## PbCrO(BO₃) (space group Pnma, #62), at 600 K
r²SCAN+U results
lattice thermal conductivity (a): 2.3 W/(m K)
lattice thermal conductivity (b): 4.7 W/(m K)
lattice thermal conductivity (c): 3.3 W/(m K)

## AuF2 (space group Immm), at 300 K
r²SCAN+rVV10 results
lattice thermal conductivity: 8.0 W/(m K)
isotopically pure lattice thermal conductivity: 8.0 W/(m K)
lattice thermal conductivity in 100 nm grains: 6.2 W/(m K)
lattice thermal diffusivity: 3.3 mm²/s
isochoric heat capacity: 2.41 MJ/(m³ K)
heat capacity weighted anharmonic linewidth percent of frequency: 4.4

## Cu₂Mn₃O₈ (space group C2/m, #12), at 300 K
r²SCAN+U results
lattice thermal conductivity (a): 10 W/(m K)
lattice thermal conductivity (b): 16 W/(m K)
lattice thermal conductivity (c): 16 W/(m K)

## monteponite (CdO), at 300 K
r2SCAN results
lattice thermal conductivity: 12 W/(m K)
isotopically pure lattice thermal conductivity: 12 W/(m K)
lattice thermal conductivity in 100 nm grains: 6.2 W/(m K)
lattice thermal diffusivity: 4.2 mm²/s
isochoric heat capacity: 2.83 MJ/(m³ K)
heat capacity weighted anharmonic linewidth percent of frequency: 5.6

## In₂GeTe (space group I4̄2d, #122), at 600 K
r²SCAN+rVV10 results
lattice thermal conductivity (a): 2.3 W/(m K)
lattice thermal conductivity (b): 2.3 W/(m K)
lattice thermal conductivity (c): 2.1 W/(m K)

## FrNiCoF₆ (space group Imma, #74), at 300 K
r²SCAN+U results
lattice thermal conductivity: 1.5 W/(m K)
isotopically pure lattice thermal conductivity: 1.5 W/(m K)
lattice thermal conductivity in 100 nm grains: 1.4 W/(m K)
lattice thermal diffusivity: 0.66 mm²/s
isochoric heat capacity: 2.33 MJ/(m³ K)
heat capacity weighted anharmonic linewidth percent of frequency: 4.2

## SmEr3S6 (space group P21/m), at 300 K
r2SCAN results
lattice thermal conductivity: 3.4 W/(m K)
isotopically pure lattice thermal conductivity: 3.5 W/(m K)
lattice thermal conductivity in 100 nm grains: 2.3 W/(m K)
lattice thermal diffusivity: 2.0 mm²/s
isochoric heat capacity: 1.67 MJ/(m³ K)
heat capacity weighted anharmonic linewidth percent of frequency: 1.8

## Ca₂AlTiSi₂O₉F (space group P1, #1), at 600 K
r2SCAN results
lattice thermal conductivity: 2.5 W/(m K)
isotopically pure lattice thermal conductivity: 2.5 W/(m K)
lattice thermal conductivity in 100 nm grains: 2.3 W/(m K)
lattice thermal diffusivity: 0.75 mm²/s
isochoric heat capacity: 3.29 MJ/(m³ K)
heat capacity weighted anharmonic linewidth percent of frequency: 5.6

## LaMnO₄ (space group I4₁/amd, #141), at 300 K
r²SCAN+U results
lattice thermal conductivity: 8.0 W/(m K)
isotopically pure lattice thermal conductivity: 8.0 W/(m K)
lattice thermal conductivity in 100 nm grains: 5.5 W/(m K)
lattice thermal diffusivity: 3.8 mm²/s
isochoric heat capacity: 2.14 MJ/(m³ K)
heat capacity weighted anharmonic linewidth percent of frequency: 1.8

## BaTa₂O₆ (space group Pbam, #55), at 300 K
r2SCAN results
lattice thermal conductivity: 4.6 W/(m K)
isotopically pure lattice thermal conductivity: 4.6 W/(m K)
lattice thermal conductivity in 100 nm grains: 3.9 W/(m K)
lattice thermal diffusivity: 2.0 mm²/s
isochoric heat capacity: 2.32 MJ/(m³ K)
heat capacity weighted anharmonic linewidth percent of frequency: 2.8

## MnCr(PO₄)₂ (space group P2₁/m, #11), at 300 K
r²SCAN+U results
lattice thermal conductivity (a): 10 W/(m K)
lattice thermal conductivity (b): 10 W/(m K)
lattice thermal conductivity (c): 10 W/(m K)

## ordered SrTe₀.₈Se₀.₂ (space group I4/mmm, #139), at 300 K
r²SCAN+rVV10 results
lattice thermal conductivity (a): 7.2 W/(m K)
lattice thermal conductivity (b): 7.2 W/(m K)
lattice thermal conductivity (c): 4.7 W/(m K)

## Li₆TeO₆ (space group R3̄, #148), at 300 K
r2SCAN results
lattice thermal conductivity (a): 4.6 W/(m K)
lattice thermal conductivity (b): 4.6 W/(m K)
lattice thermal conductivity (c): 3.9 W/(m K)

## K₅AuO₂Te (space group P4/mmm, #123), at 300 K
r²SCAN+rVV10 results
lattice thermal conductivity (a): 1.8 W/(m K)
lattice thermal conductivity (b): 1.8 W/(m K)
lattice thermal conductivity (c): 1.9 W/(m K)

## RuPS (space group P2₁/c, #14), at 600 K
r2SCAN results
lattice thermal conductivity (a): 18 W/(m K)
lattice thermal conductivity (b): 17 W/(m K)
lattice thermal conductivity (c): 19 W/(m K)

## KAlTe₂ (space group I4/mcm, #140), at 300 K
r²SCAN+rVV10 results
lattice thermal conductivity: 2.4 W/(m K)
isotopically pure lattice thermal conductivity: 2.4 W/(m K)
lattice thermal conductivity in 100 nm grains: 1.8 W/(m K)
lattice thermal diffusivity: 1.9 mm²/s
isochoric heat capacity: 1.24 MJ/(m³ K)
heat capacity weighted anharmonic linewidth percent of frequency: 1.5

## triclinic RbNbO₃, at 300 K
r2SCAN results
lattice thermal conductivity: 0.77 W/(m K)
isotopically pure lattice thermal conductivity: 0.77 W/(m K)
lattice thermal conductivity in 100 nm grains: 0.75 W/(m K)
lattice thermal diffusivity: 0.41 mm²/s
isochoric heat capacity: 1.89 MJ/(m³ K)
heat capacity weighted anharmonic linewidth percent of frequency: 5.8

## Sr2Fe2OSe2F2 (space group I4/mmm), at 600 K
r2SCAN results
lattice thermal conductivity (a): 2.2 W/(m K)
lattice thermal conductivity (b): 2.2 W/(m K)
lattice thermal conductivity (c): 1.1 W/(m K)

## AgInGeSe₄ (space group I4̄, #82), at 600 K
r²SCAN+rVV10 results
lattice thermal conductivity (a): 0.72 W/(m K)
lattice thermal conductivity (b): 0.72 W/(m K)
lattice thermal conductivity (c): 0.89 W/(m K)

## BaYAgS₃ (space group Cmcm, #63), at 600 K
r2SCAN results
lattice thermal conductivity (a): 1.4 W/(m K)
lattice thermal conductivity (b): 0.67 W/(m K)
lattice thermal conductivity (c): 0.84 W/(m K)

## Zr₂TiPd₄Sb₄ (space group I4̄2m, #121), at 300 K
r2SCAN results
lattice thermal conductivity: 8.3 W/(m K)
isotopically pure lattice thermal conductivity: 8.4 W/(m K)
lattice thermal conductivity in 100 nm grains: 4.1 W/(m K)
lattice thermal diffusivity: 4.7 mm²/s
isochoric heat capacity: 1.77 MJ/(m³ K)
heat capacity weighted anharmonic linewidth percent of frequency: 0.52

## WTeO₆ (space group R3̄, #148), at 600 K
r2SCAN results
lattice thermal conductivity: 13 W/(m K)
isotopically pure lattice thermal conductivity: 13 W/(m K)
lattice thermal conductivity in 100 nm grains: 9.8 W/(m K)
lattice thermal diffusivity: 4.2 mm²/s
isochoric heat capacity: 3.09 MJ/(m³ K)
heat capacity weighted anharmonic linewidth percent of frequency: 2.9

## Ni₃PtO₂(BO₃)₂ (space group C2/m, #12), at 600 K
r²SCAN+U results
lattice thermal conductivity: 10 W/(m K)
isotopically pure lattice thermal conductivity: 10 W/(m K)
lattice thermal conductivity in 100 nm grains: 6.9 W/(m K)
lattice thermal diffusivity: 2.8 mm²/s
isochoric heat capacity: 3.74 MJ/(m³ K)
heat capacity weighted anharmonic linewidth percent of frequency: 2.3

## BaBPO5 (space group P3221), at 300 K
r2SCAN results
lattice thermal conductivity: 2.6 W/(m K)
isotopically pure lattice thermal conductivity: 2.7 W/(m K)
lattice thermal conductivity in 100 nm grains: 2.1 W/(m K)
lattice thermal diffusivity: 1.3 mm²/s
isochoric heat capacity: 1.99 MJ/(m³ K)
heat capacity weighted anharmonic linewidth percent of frequency: 2.2

## Ba₂RhNbO₆ (space group Fm3̄m, #225), at 300 K
r2SCAN results
lattice thermal conductivity: 10 W/(m K)
isotopically pure lattice thermal conductivity: 10 W/(m K)
lattice thermal conductivity in 100 nm grains: 6.6 W/(m K)
lattice thermal diffusivity: 4.1 mm²/s
isochoric heat capacity: 2.50 MJ/(m³ K)
heat capacity weighted anharmonic linewidth percent of frequency: 1.5

## GaSiAsSe (space group P3m1, #156), at 600 K
r²SCAN+rVV10 results
lattice thermal conductivity: 12 W/(m K)
isotopically pure lattice thermal conductivity: 12 W/(m K)
lattice thermal conductivity in 100 nm grains: 6.6 W/(m K)
lattice thermal diffusivity: 6.9 mm²/s
isochoric heat capacity: 1.69 MJ/(m³ K)
heat capacity weighted anharmonic linewidth percent of frequency: 1.3

## ZnSnAsP (space group R3m, #160), at 300 K
r2SCAN results
lattice thermal conductivity: 20 W/(m K)
isotopically pure lattice thermal conductivity: 22 W/(m K)
lattice thermal conductivity in 100 nm grains: 7.4 W/(m K)
lattice thermal diffusivity: 13 mm²/s
isochoric heat capacity: 1.60 MJ/(m³ K)
heat capacity weighted anharmonic linewidth percent of frequency: 0.84
measured: ZnSnAsP (alloy, I-42d): thermal conductivity = 2.3 W/(m K) (300 K, flash thermal diffusivity)

## Mn2TeS6 (space group C2/m), at 600 K
r²SCAN+rVV10 results
lattice thermal conductivity (a): 2.6 W/(m K)
lattice thermal conductivity (b): 7.6 W/(m K)
lattice thermal conductivity (c): 2.5 W/(m K)

## CaMo₂O₄ (space group Pmmn, #59), at 300 K
r²SCAN+U results
lattice thermal conductivity (a): 10 W/(m K)
lattice thermal conductivity (b): 6.3 W/(m K)
lattice thermal conductivity (c): 15 W/(m K)

## PdGeS₃ (space group C2/m, #12), at 300 K
r²SCAN+rVV10 results
lattice thermal conductivity: 16 W/(m K)
isotopically pure lattice thermal conductivity: 18 W/(m K)
lattice thermal conductivity in 100 nm grains: 9.4 W/(m K)
lattice thermal diffusivity: 9.6 mm²/s
isochoric heat capacity: 1.71 MJ/(m³ K)
heat capacity weighted anharmonic linewidth percent of frequency: 0.60

## HgAs₂O₆ (space group P3̄1m, #162), at 600 K
r2SCAN results
lattice thermal conductivity (a): 5.6 W/(m K)
lattice thermal conductivity (b): 5.6 W/(m K)
lattice thermal conductivity (c): 1.9 W/(m K)

## ZnScInS₄ (space group Imma, #74), at 600 K
r2SCAN results
lattice thermal conductivity (a): 2.9 W/(m K)
lattice thermal conductivity (b): 2.5 W/(m K)
lattice thermal conductivity (c): 2.6 W/(m K)